First-principles data

Crystal  Symmetry  Case  Functional  Remark  Result  experiment
Sr2NiCuAs2  P-6m2  -  DFT-HSE06  -  min. optical phonon freq. at Γ (imag. as negative) 75.65 cm⁻¹  -
rhombohedral MgZnTi2O6  R3  -  DFT-HSE06  -  calculated smallest valence-to-conduction band separation at the same k-point 5.04 eV  -
cubic ScNi4Cu  F-43m  P = 2 GPa  DFT (LDA)  -  atomic volume 11.5 Å^3/atom  -
monoclinic Nd(HF)(BF4)2F  P2_1/m  -  DFT-r2SCAN  -  vibrational frequency with the highest IR intensity 3285 cm⁻¹; integrated intensity of the strongest infrared absorption band 2324 km/mol; total infrared intensity 8606 km/mol; maximum polar-mode LO frequency ωLO 3339 cm⁻¹  -
hexagonal Ba2Mg6Ga3  P-62m  -  DFT-r2SCAN  -  position of the reflectivity dip 550 nm; reflectance at the dip 46 %  -
tetragonal Ru2MnSi  P4/mmm  -  DFT-r2SCAN  -  net spin moment 0.76 μB per atom  -
hexagonal MnPdAs  P-62m  -  DFT-r2SCAN  -  Bader partial charge averaged over Mn sites 1.00 e; Bader partial charge averaged over Pd sites -0.37 e; Bader partial charge averaged over As sites -0.62 e  -
orthorhombic ordered Cd0.5Zn0.5O  Cmc2_1  -  r²SCAN with spin–orbit coupling  -  spin splitting ΔEVB 0.00 meV; conduction-electron spin splitting 0.00 meV; spin-splitting strength α in the conduction band 0.06 eV Å  -
As2Te3O11  P-1  (010) surface, ending in O over Te, half a plane of O and As, from the bulk band edges  r²SCAN+rVV10  -  surface IP 6.71 eV  -
triclinic GdS2Br2  P-1  -  r²SCAN+rVV10  -  average QTAIM atomic volume of Gd 16.5 Å^3; average QTAIM atomic volume of S 27.6 Å^3; average QTAIM atomic volume of Br 39.2 Å^3  -
tetragonal Mo7Ag  P4/mmm  -  WC  -  average DOS within approximately ±0.2 eV of the Fermi level 0.847 states/eV per atom  -
orthorhombic Sr4Fe4O11  Cmmm  at 600 kelvin  r²SCAN+U  -  lattice heat conductivity 2.0 W m-1 K-1; lattice thermal conductivity κ_pure of isotopically pure material 2.0 W m-1 K-1; phonon thermal conductivity for a grain size of 100 nm 1.9 W m-1 K-1; phonon thermal diffusivity 0.63 mm²/s; CV per unit volume 3.21 MJ/(m³ K); heat-capacity-weighted relative anharmonic linewidth (% of phonon frequency) 6.9  -
orthorhombic zirconium(IV) nitride  Pnma  -  r²SCAN with spin–orbit coupling  -  σa/τ (undoped, 900 K) 0.0013 ×10¹⁸ per Ω m s; intrinsic electrical conductivity in the b direction divided by the relaxation time at 900 K 0.0023 ×10¹⁸ per Ω m s; intrinsic σ/τ along c at 900 K 0.00078 ×10¹⁸ per Ω m s  -
Cu3SbSe3  Pnma  -  DFT-PBEsol  -  ΔHf -0.12 eV atom⁻¹  formation enthalpy = -164 kJ/mol (powder, 298 K, EMF)
orthorhombic KTlSeO4  Cmcm  -  DFT-r2SCAN  -  calculated minimum direct band gap with spin-orbit coupling 4.01 eV  -
inverse spinel Zn2SnO4  Imma  Sn on Zn's site, site 4c at 0.25 0.25 0.25, in the growth that favours it most  r²SCAN with HSE06 band edges  further charges may be stable  formation energy with the Fermi level at midgap -1.40 eV  -